Crystal; Symmetry; Case; lab value; Functional; Result
lead manganese oxide PbMn2O6; P-31m, no. 162; -; -; r2SCAN+U; "convex hull distance ΔE_hull 0.0 meV atom⁻¹; density 7.11 g cm⁻³; energy of formation including the spin-orbit interaction -1.578 eV atom⁻¹"
lanthanum palladium germanide LaPd2Ge2; I4/mmm, no. 139; -; -; r2SCAN meta-GGA; "Fermi-level DOS projected onto La 5d orbitals (per eV per La atom) 0.74; Fermi-level DOS projected onto La 4f orbitals (per eV per La atom) 0.078; Fermi-level DOS projected onto Pd 4d orbitals (per eV per Pd atom) 0.36; Fermi-level DOS projected onto Ge 4s orbitals (per eV per Ge atom) 0.051; Fermi-level DOS projected onto Ge 4p orbitals (per eV per Ge atom) 0.40"
bismuth sulfide Bi8S9; R-3m, no. 166; -; -; r2SCAN+rVV10; "elastic constant C11 88.4 GPa; elastic constant C12 32.0 GPa; elastic constant C13 22.9 GPa; elastic constant C33 30.3 GPa; elastic constant C44 17.0 GPa; elastic constant C14 -9.1 GPa"
BaAg2SnS4; I222; -; -; r2SCAN meta-GGA; "elastic constant C11 93.5 GPa; elastic constant C12 36.4 GPa; elastic constant C13 28.5 GPa; elastic constant C22 46.6 GPa; elastic constant C23 23.0 GPa; elastic constant C33 50.4 GPa"
KPtO6I(11-20) surface; P312, no. 149; 10.4 Å film; -; HSE06 hybrid DFT; surface EA 5.0 eV
wolframite-type magnesium tungstate; P2/c, no. 13; -; band gap 4.06 eV (wolframite, monoclinic), density 6.89 g/cm³; HSE06 hybrid DFT; "calculated minimum vertical gap between the valence and conduction bands 5.04 eV; calculated band gap with SOC 4.95 eV; density 6.89 g cm⁻³; energy above the lowest-energy combination of other phases -83 meV atom⁻¹"
GaAl3N2Sb2; P3m1, no. 156; -; -; sX-LDA; calculated energy gap 0.0 eV
pyrochlore indium disilicate; -; -; -; r2SCAN meta-GGA; specific heat capacity at 300 K 0.475 kJ/(kg K)
La5Co2Zn2 intermetallic; Cmce, no. 64; -; -; r2SCAN meta-GGA; "real part of the dielectric function at 633 nm -6.7; imaginary permittivity ε″ at 633 nm 24"
YPtP; P-6m2; (11-20) surface, 8.2 Å film; -; WC; density of states within about 0.2 eV of the Fermi energy 0.375 states/eV per atom
sodium nickel gallium oxide Na3Ni2GaO6; C2/m, no. 12; -; -; HSE06 hybrid DFT; "magnitude of the largest Ni magnetic moment within atomic spheres 0.91 μ_B; magnitude of the largest O magnetic moment within atomic spheres 0.11 μ_B"
trigonal MgBr2(0001)/monoclinic Gd3BiO3(001); -; -; -; r2SCAN+rVV10; "work of separation (WoS) 0.321 J m-2; shortest nearest-neighbour distance across the interface 3.17 Å; interface dipole potential -0.148 eV"
scandium iridium carbide Sc3IrC4; C2/m, no. 12; -; -; r2SCAN meta-GGA; "mean atoms-in-molecules (AIM) basin volume for Sc 9.4 Å³; mean atoms-in-molecules (AIM) basin volume for Ir 17.4 Å³; mean atoms-in-molecules (AIM) basin volume for C 11.8 Å³"
Cs3RbAu2H6; P-3m1; -; -; HSE06 hybrid DFT; "calculated minimum vertical gap between the valence and conduction bands 3.26 eV; calculated band gap with SOC 2.81 eV; calculated minimum vertical band gap in the presence of SOC 3.23 eV"
Fe2Pd5Zn intermetallic; Pbam, no. 55; -; -; r2SCAN meta-GGA; "largest sphere-integrated spin magnetisation 3.50 μ_B; stabilization energy of the best altermagnetic state over the best competing magnetic state -43 meV per magnetic atom"
C16H13NO4S; P-1; -; -; r2SCAN with spin–orbit coupling; "spin splitting ΔE_VB 0.00 meV; linear-in-k valence-band spin-splitting parameter 0.00 eV Å; spin splitting Δ_CB 0.00 meV; k-linear conduction-band spin-splitting coefficient 0.00 eV Å"